InHf2 (No. 139) by DFT (r2SCAN) => volume 21.9 Å³ per atom
Co2N (No. 60) by DFT (PBEsol) => volume 8.8 Å³ per atom [expt.: Co2N (Pnnm): volume 9.52 Å³/atom (diffraction)]
Zr3SBr7 (No. 156) by r2SCAN+rVV10 => volume 27.9 Å³ per atom
Y5Ir4In (P4/mmm) by DFT (r2SCAN) => volume 21.4 Å³ per atom